gold | r²SCAN | cell volume per atom: 17.5 Å³ per atom [experiment: volume 16.88 Å³/atom (293 K, diffraction)]